Simulation summary

Crystal  Symmetry  Theory  Remark  Result  expt.
EuPd2Si2  I4/mmm  PBE0  -  lattice constant a 4.266 Å; lattice constant c 9.884 Å  a = 4.24, c = 9.863 Å (300 K, powder X-ray diffraction)
mohite (dicopper tin trisulfide)  -  RPBE  without LO-TO splitting  highest zone-center phonon 318 cm-1  -
Au2 Mg1 Pd1  P4/mmm, tetragonal  r2SCAN  -  field gradient Vzz (Mg) 0.34 ×10²¹ V/m²; field gradient's asymmetry (Mg) 0.00; quadrupole coupling size (Mg) 1.64 MHz; highest NQR line (Mg) 0.493 MHz; field gradient Vzz (Pd) -4.83 ×10²¹ V/m²; field gradient's asymmetry (Pd) 0.00  -
Co3 F8 K2  C2/m, monoclinic  r2SCAN+U shifted to the HSE06 gap  -  onset of direct absorption at 1 per μm 5.14 eV; calculated onset above band gap 0.21 eV; onset of direct absorption at 10 per μm 7.69 eV; direct absorption at 589 nm 0.00 per μm; efficiency of an ideal solar cell 0.5 μm thick by direct absorption 0.0 %  -